Calculated properties

| compound | symmetry | system | method | V/N [Å^3/atom] | lab value |
|---|---|---|---|---|---|
| hexagonal CsV3O6(SeO3)2 | #173 | - | r2SCAN | 14.3 | volume = 14.33 Å³/atom (298 K, diffraction) |
| rutile MgF2 | P42/mnm | -2% uniaxial strain along [001] | PBEsol | 10.9 | unstrained MgF2 (P42/mnm): volume = 10.88 Å³/atom (diffraction) |
| Lu | P63/mmc | +2% biaxial strain in the (0001) plane | PBEsol | 28.4 | unstrained Lu (P63/mmc): volume = 29.50 Å³/atom (diffraction) |
| Rh3InPbSe2 | R-3m | - | r2SCAN | 19.4 | - |
| orthorhombic TiNbSn | #62 | - | r2SCAN | 18.6 | - |
| FeCr5S8 | P2/m | - | r2SCAN | 16.9 | - |
| orthorhombic SrBr2 | #58 | - | r2SCAN+rVV10 | 37.1 | SrBr2 (P4/n): volume = 32.22 Å³/atom (diffraction) |
| orthorhombic Cs2Pt3S4 | #69 | - | PBE | 28.7 | volume = 26.22 Å³/atom (diffraction) |
| fluorite-type AuIn2 | - | at 1 GPa | optB88-vdW | 24.7 | AuIn2 (Fm-3m) at ambient pressure: volume = 22.91 Å³/atom (diffraction) |
| BaAs2 | P21/c | - | r2SCAN+rVV10 | 29.9 | BaAs2 (Pc): volume = 28.99 Å³/atom (diffraction) |
| HfZr3C4 | Cmmm | - | MACE-MPA-0 (machine-learned potential) | 13.1 | - |
| cubic PbO | #198 | - | r2SCAN+rVV10 | 19.0 | PbO (P4/nmm): volume = 19.84 Å³/atom (diffraction) |
| cubic AlSb | #216 | - | r2SCAN | 29.6 | volume = 28.86 Å³/atom (diffraction) |
| monoclinic BiUTaO6 | #7 | - | r2SCAN | 13.5 | - |
| mu-Ta6Fe7 | - | - | PBE | 14.1 | - |
| BaPdIn2 | Cmcm | - | r2SCAN | 27.3 | - |
| orthorhombic CoF4 | #64 | - | r2SCAN | 12.2 | - |
| cubic RuPtAgGa | #216 | - | PBEsol | 14.7 | - |
| CdZn | Fd-3m | - | r2SCAN+rVV10 | 18.2 | - |
| half-Heusler ZrCoSb | - | - | PBEsol | 18.2 | - |
| trigonal Y3Sc2InN6 | #156 | - | PBE | 13.4 | - |
| cubic Li2RhAl | #216 | - | PET-OMAD-S (machine-learned potential) | 13.1 | volume = 13.57 Å³/atom (diffraction) |
| cubic BaCl2 | Fm-3m | - | PET-OMAD-S+D3(BJ) (machine-learned potential) | 30.7 | volume = 32.95 Å³/atom (diffraction) |
| InAlP2 | P3m1 | +1.6% biaxial strain in the (0001) plane | GFN1-xTB (tight binding) | 24.4 | - |